DFT results

r²SCAN gives the Ti–O complex (Ti_Mo–O_S) in molybdenite (MoS2) (P6_3/mmc) a minimum computed energy of the pair at 3.98 Å relative to the pair at its shortest separation (total charge -2) of 0.22 eV, a minimum computed energy of the pair at 4.61 Å relative to the pair at its shortest separation (total charge -2) of 0.32 eV and a minimum computed energy of the pair at 5.08 Å relative to the pair at its shortest separation (total charge -2) of 0.23 eV.

rVV10 predicts that C12H12N2Te2 (P-1) (uniaxial strain ∥ [001]: -1.5%) has a volume per atom of 11.2 Å^3/atom. Experimentally, unstrained C12H12N2Te2 (P-1) has a volume of 11.63 Å³/atom (93 K, diffraction).

r2SCAN+rVV10 shifted to the HSE06 gap predicts that BiSbO3 (R-3) has a direct absorption onset at α = 1 μm⁻¹ of 3.59 eV, a theoretical excess of the optical onset over the energy gap of 0.49 eV, a direct absorption onset at α = 10 μm⁻¹ of 3.75 eV, an α at 589 nm (direct transitions only) of 0.00 per μm and a limiting efficiency of a 0.5-micrometre-thick solar cell based on the direct absorption spectrum of 0.8 %.

GGA-PBEsol gives CdZn3S2Se2 (R3m) a hole eff. mass (directional harmonic avg.) of 0.323 m0, a G_VRH of 25.56 GPa, a VRH-averaged elastic modulus E of 67.83 GPa, an elastic tensor component C11 of 99.60 GPa and an elastic tensor component C12 of 48.33 GPa.